DFT results

Zn2AuInS4 (space group I-42m) by r2SCAN => shortest Zn–S distance 2.35 Å, shortest In–S distance 2.47 Å, shortest Au–S distance 2.50 Å
ordered In0.25Ga0.75Se (space group Cm), 2D sheet, 2 layers by r2SCAN+D3(BJ) => cleavage energy 0.27 J m-2
MgAg3Ga (space group P21/c) by r2SCAN => ρλ figure of merit along the worst transport axis 16.8 ×10⁻¹⁶ Ω m²
Li2O (space group Fm-3m), +4.5% uniaxial strain along [001] by PBEsol+D3(BJ) => atomic volume 8.1 Å³/atom; vs experimental value: unstrained Li2O (Fm-3m): volume = 8.26 Å³/atom (diffraction)
Ti2AlSn3 (space group Amm2) by r2SCAN => N(E_F) with SOC 0.38 per eV per atom
YPt2CuGa (space group I-4m2) by r2SCAN => Y 4d orbital occupancy per atom 1.9, band center ε_4d − E_F of occupied Y states -3.16 eV, Pt 5d orbital occupancy per atom 9.1, band center ε_5d − E_F of occupied Pt states -3.57 eV, Cu 3d orbital occupancy per atom 9.7, band center ε_3d − E_F of occupied Cu states -2.76 eV
C13H8F2O (space group C2/c) by HSE06 => theoretical band gap 4.05 eV
PbZn2F6 (space group P-31m) by AFQMC on cohesion (against r2SCAN) => change in cohesive energy on going from DFT to auxiliary-field QMC 0.01 eV atom⁻¹